DFT results

Compound & Symmetry & Method & Average volume per atom [Å³/atom] & measured \\
\hline
PbSiO3 & R-3 & HSE06+D3 & 14 & PbSiO3 (P2/c): volume 14.79 Å³/atom (diffraction) \\